Calculated properties

TiMoN in R3m / PBEsol / theoretical bandgap: 0.0 eV
BaSrTi2O6 in Fm-3m, +3% uniaxial strain along [111] / mBJ / theoretical bandgap: 2.7 eV; vs experimental value: BaSrTi2O6 (alloy, Pm-3m): band gap = 3.46 eV (film, optical absorption edge)
YSeCl in Pnma, no. 62 / r²SCAN+D3 / theoretical bandgap: 1.6 eV
CdTl<sub>2</sub>SiTe<sub>4</sub> in I-42m, no. 121 / HSE06 / theoretical bandgap: 1.1 eV
Bi<sub>2</sub>Se<sub>2</sub>Te, free-standing 2D crystal / PBE / theoretical bandgap: 1.1 eV
BiAu<sub>2</sub>SbSe<sub>4</sub> in Cc, no. 9 / HSEsol / theoretical bandgap: 1.4 eV
T2-Al<sub>2</sub>MgC<sub>2</sub> in P-3m1, no. 164 / TPSS / theoretical bandgap: 1.7 eV
CsBiS<sub>2</sub>O<sub>8</sub> in P-3, no. 147 / HSE06 / theoretical bandgap: 6.1 eV
TlInS<sub>2</sub> (thallium indium sulfide) in R-3m, no. 166 / HSE06 / theoretical bandgap: 1.1 eV; vs experimental value: TlInS2 (monoclinic layered, C2/c): band gap = 2.23 eV (300 K, optical measurements)
Mn3Fe2Se6 in C2 / HSE06 / theoretical bandgap: 1.6 eV
LuHBr2 in P63/mmc / PBE / theoretical bandgap: 3.8 eV
orthorhombic ordered In0.5Ga0.25Al0.25Sb in Pmm2, orthorhombic / PBE0@PBE / theoretical bandgap: 1.5 eV
rock-salt RbI in Fm-3m / HSE06 / theoretical bandgap: 4.8 eV; vs experimental value: band gap = 6.1 eV (rocksalt)
TiThO<sub>4</sub> in I4<sub>1</sub>/amd, no. 141 / HSE06 / theoretical bandgap: 5.5 eV
Al<sub>3</sub>Mo<sub>2</sub>B<sub>10</sub> in R-3m, no. 166 / r²SCAN / theoretical bandgap: 0.0 eV
SnSi<sub>7</sub> in P-43m, no. 215, same cell size and shape as GeSi<sub>7</sub> / r²SCAN+rVV10 / theoretical bandgap: 0.2 eV